Calculated properties

Task: estimate the r2SCAN+rVV10 result for C7H3CdNO4 (P21/c).
Answer: electron effective mass along the b axis 7.4 m₀, electron effective mass along a direction 13° from [001] 14 m₀ and m_e* (13° from a*) 20 m₀

Q: What does DFT (r2SCAN) give for CaCuO2 (Cmcm)?
A: The mean-field critical temperature is 493 K, the Weiss temperature θ_W is -379 K and the bandwidth of the spin-wave dispersion is 456 meV.

Q: What does DFT (r2SCAN) give for Sr3CaCu9Zn12N3 (P4mm)?
A: The magnetic moment per atom is 0.00 μB per atom.

Measurements on FeF2 (P42/mnm) find a highest zone-centre phonon of 496 cm⁻¹ (polarized Raman scattering at room temperature).
Task: estimate the r2SCAN+U result for rutile ferrous fluoride (P42/mnm) (remark: without LO-TO splitting).
Answer: ω_max(Γ) 503 cm-1

Task: estimate the DFT (r2SCAN) result for Ca6Cu2N (P21/c).
Answer: electronic density of states at the Fermi level N(E_F) 0.47 per eV per atom

Q: What does DFT (r2SCAN) give for InGaN2 (Pmc21)?
A: The volume per atom is 13.3 Å^3/atom.

Task: estimate the DFT (r2SCAN) result for Sr3Au4Si2 (C2/m) (remark: metallic, and in good metals electrons carry most of the heat).
Answer: Pugh ratio (K/G) 2.23, speed of longitudinal sound waves 3.51 km s⁻¹, transverse sound velocity 1.86 km s⁻¹, v_m 2.08 km s⁻¹, Debye temperature θ_D 212 K and κ_ph,min 0.47 W/(m K)

Task: estimate the r2SCAN+rVV10 result for a (010)-oriented surface of Ba3TaAs3O (Pnma) (outermost layer Ba, subsurface As).
Answer: E_surf 0.66 J m⁻²